Q: What does r²SCAN give for LiMgIrSn (F-43m)?
A: The calculated band gap is 0.00 eV.

Task: estimate the HSE result for trirutile MgTa$_2$O$_6$.
Answer: calculated least direct gap 4.50 eV, calculated band gap with spin-orbit coupling 4.46 eV, density 7.81 g/cm³ and energy above competing phases -37 meV/atom
Experimentally, MgTa2O6 (P42/mnm) has a band gap of 4.28 eV (absorption edge in optical transmission).

Q: What does r²SCAN give for Na4CuF6 (P-1) (remark: the magnetic order is undecided)?
A: The largest atomic moment is 0.76 μB, the magnetisation is 0.08 T and the lead of parallel spins over the best other order is 0.0 meV per magnetic atom.

Task: estimate the GGA-PBE result for BaLi (Pm-3m).
Answer: density of states within about 0.4 eV of the Fermi level 1.153 states/eV per atom and energy of mixing from Ba and Li in the Im-3m structure 37.81 meV/atom

Task: estimate the r²SCAN result for A15 Nb$_3$Ga.
Answer: volume 17.2 Å³ per atom
In experiments on it, the volume is 17.21 Å³/atom (diffraction).

Q: What does PET-MAD-S 1.6 (machine-learned potential) give for ScYAlN$_3$ (P3m1)?
A: The elastic constant C44 is 129.6 GPa, the Poisson's ratio (Hill average) is 0.234, the longitudinal speed of sound in a polycrystal is 8.432 km/s, the transverse speed of sound in a polycrystal is 4.967 km/s and the elastic Debye temperature is 728.8 K.

Q: What does HSE06@PBE give for RbH (Fm-3m) (constrained to the CsH lattice)?
A: The calculated band gap is 3.84 eV.
When unstrained RbH (Fm-3m) is measured, the band gap is 4.91 eV (powder, optical transmission).

Q: What does r2SCAN+rVV10 give for Sc$_2$SnF$_8$ (Cmc2$_1$)?
A: The density is 3.31 g/cm³, the energy above competing phases is 30 meV/atom and the cohesive energy is 5.47 eV/atom.

Q: What does GGA-PBEsol give for wurtzite ZnTe (P6$_3$mc) (at a pressure of 3 GPa)?
A: The hole mass (harmonic mean over directions) is 0.242 m_e.
Measurements on ZnTe (zincblende, F-43m) at ambient pressure find a hole mass of 0.65 m_e.

Q: What does G0W0 with the Bethe-Salpeter equation (from r2SCAN) give for Sc$_3$SBr$_7$ (P3m1)?
A: The calculated optical gap by G0W0 and the Bethe-Salpeter equation is 3.96 eV, the energy of the lowest direct exciton by G0W0 and the Bethe-Salpeter equation is 3.98 eV and the calculated binding energy of the exciton that the optical gap counts is 0.80 eV.

Q: What does GGA-PBE give for HfO2 (P42/nmc)?
A: The mean electronic relative permittivity is 5.024.
Experimentally, HfO2 (phase not stated) has an electronic permittivity of 4 (refractive index squared).

Task: estimate the GGA-PBEsol result for La13Rh4Sb9Te4 (R3).
Answer: density 6.95 g/cm³ and states at Fermi level 0.21 per eV per atom